DFT (r2SCAN) run on Mg4HfN4 [P-1] finished: atomic volume = 12.7 Å^3/atom
r²SCAN+D3(BJ) run on C18H8Se4 [P21/c] finished: atomic volume = 12.6 Å^3/atom
r²SCAN+U run on RbCuAl(PO4)2 [P21/c] finished: atomic volume = 12.7 Å^3/atom
DFT (r2SCAN) run on ZrTi2GeO8 [Cmmm] finished: atomic volume = 10.8 Å^3/atom
r²SCAN+D3(BJ) run on HfSn2S4Se2 [Cm], -1.2% biaxial strain in the (001) plane finished: atomic volume = 23.7 Å^3/atom
DFT (PBEsol) run on PbNbNO2 [P4/mmm] finished: atomic volume = 13.2 Å^3/atom
LAK run on CoP [Pnma] finished: atomic volume = 11.7 Å^3/atom; vs observed: volume = 11.66 Å³/atom (diffraction)
r²SCAN+rVV10 run on KPbScBr6 [P-31c] finished: atomic volume = 34.8 Å^3/atom
DFT (PBEsol) run on MoCo3 [R-3m] finished: atomic volume = 11.1 Å^3/atom; vs observed: MoCo3 (P63/mmc): volume = 11.69 Å³/atom (diffraction)
DFT (r2SCAN) run on K2HfO3 [P63/mcm] finished: atomic volume = 15.1 Å^3/atom
DFT (r2SCAN) run on CaMnCoC2 [I-4m2] finished: atomic volume = 12.0 Å^3/atom
DFT (r2SCAN) run on Ag3GeO4 [P-43n] finished: atomic volume = 13.7 Å^3/atom
DFT (r2SCAN) run on Hf12O23 [Pmm2], without spin polarization finished: atomic volume = 12.9 Å^3/atom
DFT (PBEsol) run on Hf2Au3Cu [P4mm] finished: atomic volume = 17.2 Å^3/atom
DFT (r2SCAN) run on Ag6N2O6SeS [R3] finished: atomic volume = 14.5 Å^3/atom
WC run on NaRbTe [F-43m] finished: atomic volume = 42.2 Å^3/atom
r²SCANh run on chalcopyrite AgAlS2 [I-42d] finished: atomic volume = 21.2 Å^3/atom; vs observed: volume = 20.80 Å³/atom (diffraction)
hybrid DFT (HSE06) run on In3Al2As3Sb2 [R3m] finished: atomic volume = 28.8 Å^3/atom
SevenNet-0 (machine-learned potential) run on Mg3PdGa2Al3 [P-62m] finished: atomic volume = 18.5 Å^3/atom
PET-OMAD-S+D3(BJ) (machine-learned potential) run on 2H-WSe2 [P63/mmc], -1.5% uniaxial strain along [11-20] finished: atomic volume = 18.7 Å^3/atom; vs observed: unstrained WSe2 (P63/mmc): volume = 20.26 Å³/atom (diffraction)
DFT (r2SCAN) run on Mg5CuGa2 [P63/mmc] finished: atomic volume = 19.5 Å^3/atom
revPBE run on bismite (bismuth oxide) finished: atomic volume = 18.3 Å^3/atom; vs observed: volume = 16.51 Å³/atom (diffraction)
DFT (r2SCAN) run on SrCd2Ga2 [I4/mmm] finished: atomic volume = 23.4 Å^3/atom
DFT (r2SCAN) run on Ba2Sc2O5 [Pbam], pressurized to 6 GPa finished: atomic volume = 14.9 Å^3/atom
r²SCAN+rVV10 run on RbK2InBi2 [Ibam] finished: atomic volume = 43.2 Å^3/atom
DFT (r2SCAN) run on MnPd4Zn [C2/m] finished: atomic volume = 14.6 Å^3/atom
DFT (PBEsol) run on PdRh2Ga3 [P4/mmm] finished: atomic volume = 13.8 Å^3/atom
DFT (r2SCAN) run on NaTi5O10 [P2/m] finished: atomic volume = 12.0 Å^3/atom
DFT (r2SCAN) run on KLiWO4 (lithium potassium tungstate) [Cc] finished: atomic volume = 17.0 Å^3/atom
DFT (PBEsol) run on MnFe2Hf3Sb6 [P-31m] finished: atomic volume = 20.1 Å^3/atom
DFT (r2SCAN) run on Tm6YS8 [Fm-3m] finished: atomic volume = 21.1 Å^3/atom
DFT (r2SCAN) run on Ba2Sr2AsSbCl2 [P2/m] finished: atomic volume = 36.3 Å^3/atom